Crystal  Symmetry  System  Functional  Remark  Result  experiment
lithium lead manganese chloride (Li2PbMnCl6)  No. 2  uud spin arrangement  hybrid DFT (HSE06)  -  theoretical VBM–CBM gap 4.50 eV  -
rubidium magnesium neptunium sulfide (Rb3Mg2NpS6)  No. 12  -  r2SCAN+rVV10  -  magnetization M 0.00 μ_B/atom  -
Co5Al intermetallic  No. 65  -  DFT (r2SCAN)  -  lightness in the CIE L*a*b* color space 82; CIE a* 1  -
CuGaSiSe4  I-4  -  DFT (r2SCAN)  -  temperature derivative of the conduction band minimum energy at 300 K without thermal expansion -0.35 meV/K; ZPR_c at fixed lattice constants -43 meV; CB edge energy shift ΔEc at 300 K excluding lattice expansion -122 meV  -
yttrium niobium oxide (YNbO4)  No. 216  -  DFT (r2SCAN)  doubtful  mh* (harmonic average over directions) 2.352 mₑ  -
amorphous Sn–Al–In–O (18.2 at.% Sn, 11.3 at.% Al, 6.9 at.% In and 63.6 at.% O)  -  -  r2SCAN with HSE06's shift  a learned potential made the glass  n(633 nm) 1.971  -
YbOsB4  Pbam  -  DFT (r2SCAN)  -  absolute local spin moment on Yb including SOC 0.23 μB  -
cesium lithium protactinium selenide (Cs2LiPaSe4)  No. 10  -  r2SCAN+rVV10  -  conduction-band effective mass along b 3.2 mₑ; electron effective mass along [101] 20 mₑ  -
yttrium mercury technetium oxide (YHgTc2O8)  No. 164  -  r2SCAN+rVV10  -  average volume of yttrium atoms by Bader partitioning 12.7 Å3; average volume of mercury atoms by Bader partitioning 35.4 Å3; average volume of technetium atoms by Bader partitioning 12.0 Å3; average volume of oxygen atoms by Bader partitioning 18.7 Å3  -
gallium aluminum nitride (GaAl2N3)  No. 119  biaxial ε∥ = -2%, (001) plane  MS2  doubtful  mh* (harmonic average over directions) 0.570 mₑ  -
Zr2Co3Ga intermetallic  No. 194  -  DFT (r2SCAN)  -  zirconium electric field gradient (Vzz) -0.07 ×10²¹ V/m²; ηQ(Zr) 0.00; abs(CQ) for Zr 0.304 MHz; highest NQR transition frequency for Zr 0.091 MHz; cobalt electric field gradient (Vzz) -2.10 ×10²¹ V/m²; ηQ(Co) 0.88  -
BeN4Si2Zn  No. 82  Li atom occupying a Zn lattice site (Li_Zn)  r2SCAN with HSE06 band edges  further charges may be stable  (0/1−) acceptor level above the valence band 1.03 eV; (0/1−) acceptor level below the conduction band 3.76 eV  -
Ba2CuO3  Immm  -  r2SCAN+rVV10  -  volume per atom 16.8 Å3/atom  -
strontium manganese germanide (SrMnGe)  No. 129  under uniaxial strain of -1% in the [001] direction  WC  -  magnetization M 0.72 μ_B/atom  -
Br8Fe7O18Sb10  No. 2  Mössbauer hyperfine parameters of 121Sb  r2SCAN+rVV10  -  ⟨δ⟩ relative to InSb -4.22 mm/s  -
Ta2Nb intermetallic  No. 139  -  DFT (r2SCAN)  -  volume-normalised absorption cross-section of a small spherical particle in water over 400–700 nm 17 μm²/μm³; volume-normalised absorption cross-section of a small spherical particle in water over 700–1350 nm 3.9 μm²/μm³  -
Ti7W8 intermetallic  No. 136  -  DFT (r2SCAN)  -  compression modulus 210 GPa  -
Au6Ga2Al intermetallic  No. 189  -  DFT (r2SCAN)  -  gallium electric field gradient (Vzz) 5.82 ×10²¹ V/m²; ηQ(Ga) 0.00; abs(CQ) for Ga 24.1 MHz; highest NQR transition frequency for Ga 12.0 MHz; aluminum electric field gradient (Vzz) -0.92 ×10²¹ V/m²; ηQ(Al) 0.00  -
aluminum arsenide (AlAs)  -  Cu interstitial migration, 1+ charge state  DFT (r2SCAN)  -  barrier to long-range migration in 3D 0.37 eV  -
rubidium zinc hydride (Rb2ZnH4)  No. 62  H self-interstitial (H_i)  hybrid DFT (HSE06)  -  (1+/1−) transition level above the valence band 3.27 eV; (1+/1−) transition level below the conduction band 1.92 eV  -
BrCs2F6Na  No. 139  -  DFT (r2SCAN)  -  volume per atom 19.3 Å3/atom  -
trigonal silica(01-11) on top of hexagonal cadmium selenide (11-20)  -  -  r2SCAN+rVV10  -  work of separation (WoS) 0.17 J/m^2; smallest cross-interface atomic separation 2.08 angstrom; interfacial dipole energy 0.10 eV  -
Ca2Cr2O5  Ima2  -  r2SCAN+U  -  conduction-band effective mass 2.70 mₑ  -
SrNi2Zn3  P6/mmm  Ag substituting for Ni, 1 in 12  DFT (PBEsol)  -  DOS within ~0.4 eV of EF 0.512 states/eV per atom  -
AsLa5Se4  No. 139  -  r2SCAN+rVV10  -  density 6.36 g/cm³; signed distance to the hull of all other phases (positive above) 6 meV atom⁻¹; cohesion energy 5.71 eV/atom; DOS at the Fermi level 0.53 per eV per atom  -
AgAu4Zn3  P4/mmm  -  DFT (r2SCAN)  -  worst-axis resistivity scaling figure of merit ρ0 × λ 10.3 ×10⁻¹⁶ Ω m²  -
Y5MgIn6 intermetallic  No. 71  -  DFT (r2SCAN)  -  ΔEf -0.55 eV/atom  -
rubidium strontium protactinium oxide (Rb2SrPa2O7)  No. 139  -  DFT (r2SCAN)  -  electron density-of-states effective mass 14 mₑ; Nc at 300 K 1.4e+21 cm^-3; energy separation between the two lowest conduction bands 0.00 eV; valence-band hole effective mass 5.1 mₑ; density of states effective mass of holes 5.9 mₑ; NV (300 K) 3.6e+20 cm^-3  -
Ag2SnTeS2  Imm2  -  r2SCAN with spin–orbit coupling  The undoped crystal's own electrons and holes change the coefficient by 10 μV/K or more up to 10¹⁹ per cm³ at 600 K and up to 10¹⁹ at 900 K, and the second set's often at heavier doping and lower temperature too. Those values, of which some even have their sign reversed, hang on the gap, and on giving electrons and holes the same relaxation time. r2SCAN usually makes a gap too narrow. HSE06 gives these bands a gap of 0.94 eV  thermopower S (undoped, T = 300 K) -353 μV/K; thermopower S (undoped, T = 600 K) -187 μV/K; thermopower S (undoped, T = 900 K) -137 μV/K  -
francium potassium copper phosphide (FrK2Cu3P2)  No. 166  -  r2SCAN+rVV10 shifted to the HSE06 gap  -  static refractive index n(0) 2.62; high-frequency dielectric constant ε∞ 6.87; refractive index n (λ = 589 nm) 3.21; optical birefringence (λ → ∞) 0.161; 589 nm birefringence 0.539; direct absorption onset at α = 1 μm⁻¹ 1.97 eV  -
Pna21 ZnSiN2(010) on Fd-3m Si(110)  -  -  r2SCAN+rVV10 with HSE06 band edges  -  valence band offset Ev(ZnSiN2) − Ev(Si) -2.33 eV; conduction band offset Ec(ZnSiN2) − Ec(Si) 1.43 eV  -
orthorhombic perovskite O3ScTb  -  -  r2SCAN+D4  -  a 5.714 angstrom; length of lattice vector b 7.892 angstrom; c 5.422 angstrom  a = 5.73, b = 7.916, c = 5.464 Å (orthorhombic perovskite, Pnma setting, powder X-ray diffraction, on the paper's own axes)